Formula, Symmetry, Case, Functional, Remark, Result, experiment
HoAsO4, I4_1/amd, at T = 600 K, r2SCAN, -, lattice thermal conductivity κL 5.4 W m⁻¹ K⁻¹; κL (isotopically pure) 5.4 W m⁻¹ K⁻¹; lattice thermal conductivity including grain-boundary scattering (100 nm grains) 4.0 W m⁻¹ K⁻¹; thermal diffusivity of the lattice 1.9 mm²/s; ρc_v 2.91 MJ/(m³ K); anharmonic phonon line width in % of frequency (heat-capacity-weighted average) 2.9, -
CaMg14Co, P-6m2, -, r2SCAN, -, nearest-neighbour bond length d(Mg–Co) 2.97 angstrom; closest Mg–Mg contact distance 3.02 angstrom; nearest-neighbour bond length d(Ca–Mg) 3.21 angstrom, -
CsRhTe2, R-3m, -, HSE06, -, calculated band-gap energy 1.16 eV, -
Ca2MgNi2, Immm, -, r2SCAN, -, nickel 3d occupation number per atom 9.1; mean energy of the filled nickel 3d states measured from the Fermi level -1.49 eV, -
Ba5Ta4O15, P-3m1, temperature: 300, HSE06, -, HSE06 lattice thermal conductivity κ_lat in the c direction at 300 K from the phonon Boltzmann equation 1.81 W m⁻¹ K⁻¹, -
Tl3YU2Te6, C2/m, -, HSE06, -, calculated band-gap energy 1.27 eV, -
TlScCl2F4, C2/m, -, PET-MAD-S 1.6 (machine-learned potential), -, lowest zone-center optical phonon frequency (negative if imaginary) 64.01 cm⁻¹, -
Zr8Ti, I4/mmm, -, r2SCAN, -, reflectance dip wavelength 480 nm; reflectance at the dip 52 %, -
CsPbYBr6, P312, -, r2SCAN+rVV10, -, "mh (∥ ab) 4.3 m₀; m*h,∥c 9.6 m₀", -
Ca2RhGa3, R-3m, -, r2SCAN, -, unscreened Drude ħω_p 5.05 eV; smallest principal Drude plasma energy ħω_p 4.70 eV; lowest plasmon frequency 13.59 eV; plasmonic quality factor −ε1/ε2 at 633 nm 0.56; solar absorptance αs (opaque) 35 %; light transmittance τv of a 10 nm layer 36 %, -
NaLiNb2O4, P-3m1, -, r2SCAN shifted to the HSE06 gap, -, "calculated absorption onset energy minus bandgap 0.04 eV; absorption threshold for vertical transitions at α = 10 μm⁻¹ 2.65 eV; linear absorption coefficient (direct transitions, 589 nm) 0.00 per μm; ideal PCE at 0.5 μm absorber thickness (direct transitions only) 13.9 %", -
MnNbMoO6, P4_2nm, -, r2SCAN + SOC, -, magnetic anisotropy ΔE 0.039 meV per magnetic atom, -
GeBi4S7, Cm, "neutral Ge_S (site 5 of 7), 36-atom host supercell, chemical potentials taken from the elemental phases", r2SCAN+rVV10, -, defect formation energy 2.71 eV, -
MgO, Fm-3m, Li on Mg's site next to a vacancy of O, r2SCAN, -, E_bind for Li_Mg^{-} + V_O^{2+} ⇌ (Li_Mg-V_O)^{+} (positive means attraction) 1.41 eV; E_bind for Li_Mg^{-} + V_O^{+} ⇌ (Li_Mg-V_O)^{0} (positive means attraction) 0.73 eV; E_bind for Li_Mg^{-} + V_O^{0} ⇌ (Li_Mg-V_O)^{-} (positive means attraction) 0.04 eV, -
TiN(001) on top of CoSi(001), -, -, r2SCAN+rVV10, -, separation work 1.98 J/m2; work of adhesion Wad (at most 2γ_metal) 1.98 J/m2; equilibrium wetting angle θeq 84 °; interfacial distance 1.96 angstrom, -
In3BN2P2, P-4m2, -, PET-OMAD-S (machine-learned potential), -, atomic volume 16.5 A^3/atom, -
Co3PtNi2, I4_1/amd, ε_biax = -1.2% in the (001) plane, PBEsol, -, total magnetic moment per atom 1.12 μB per atom, -
Ni2Cu2Al3, I4mm, ε_biax = -2.4% in the (001) plane, HSE06, -, atomic volume 12.0 A^3/atom, -
Tl2MgCl4, I4/mmm, -, r2SCAN, -, mass density 4.89 g/cc; energy above the convex hull of competing phases 8 meV per atom; cohesive energy (E_coh) 3.19 eV atom⁻¹, -
CeAuGe, P6_3/mmc, -, r2SCAN, -, saturation magnetisation μ_0M_s 0.17 T; degree of spin polarisation at the Fermi energy 75 %, -
HfGe2, Cmcm, -, r2SCAN, -, cell parameter a 3.781 angstrom; lattice parameter b 15.03 angstrom; lattice parameter c 3.743 angstrom; mass density 10.11 g/cc; average distance from each atom to its closest neighbor 2.665 angstrom; mean Hf–neighbor distance (10 nearest neighbors) 2.871 angstrom, "a = 3.793 Å (polycrystal, powder X-ray diffraction, on the paper's own axes)"
Fm-3m KCl(100) on P4/nmm SnO(001), -, -, r2SCAN+rVV10 with HSE06 band edges, -, VBO (KCl − SnO) -2.96 eV; CBO (KCl − SnO) 3.39 eV, -
ilmenite-type NaNbO3, -, -, r2SCAN, -, lowest zone-center optical phonon frequency (negative if imaginary) 165.4 cm⁻¹; mean high-frequency relative permittivity 3.747; long-wavelength index of refraction (isotropic average) 1.936; birefringence Δn (ne − no) -0.385, -
In3Se, R-3m, -, SevenNet-0 (machine-learned potential), -, heat of formation -0.20 eV atom⁻¹, -
zeta-V2O5, -, at T = 300 K, r2SCAN, -, a-axis lattice thermal conductivity of a single 100 nm grain 1.8 W m⁻¹ K⁻¹; intragranular κ_lat along the b axis (grain size 100 nm) 6.6 W m⁻¹ K⁻¹; intragranular κ_lat along the c axis (grain size 100 nm) 2.2 W m⁻¹ K⁻¹, -
SrNiSi3, Fmm2, -, PBEsol, -, atomic volume 16.7 A^3/atom, -
Ba2NpAmO6, Fm-3m, -, r2SCAN, -, energy above hull (E_hull) 40 meV per atom; cohesive energy (E_coh) 6.00 eV atom⁻¹; mass density 8.20 g/cc; heat of formation with spin-orbit effects included -3.243 eV atom⁻¹, -
NaAg3ZrTe4, P-43m, -, LDA, -, reciprocal of the direction-averaged inverse hole effective mass 0.479 m₀, -
C14H14Cl2N2OZn, P-1, pressure: 3 GPa, LDA+U, doubtful, electron band mass 5.53 m₀, -
CdZn3Se2STe, Cm, -, optB86b-vdW, doubtful: it includes the strain energy of another functional's geometry, heat of formation -0.57 eV atom⁻¹, -
MgPt2AuO6, Cmmm, -, r2SCAN, -, rigidity modulus 54.4 GPa; Young modulus 149 GPa; Poisson's ratio (μ) 0.37; mass density 10.1 g/cc; inverse volume compressibility 194 GPa; universal anisotropic index 2.2, -
CoGeTeO6, P4_2nm, -, r2SCAN, -, largest site-resolved magnetic moment 2.55 μ_B; saturation magnetisation μ_0M_s 0.00 T; abs((N_↑ − N_↓)/(N_↑ + N_↓)) at EF 0.00 %; energetic preference for ferromagnetism over the lowest-lying alternative ordering -8 meV per magnetic atom, -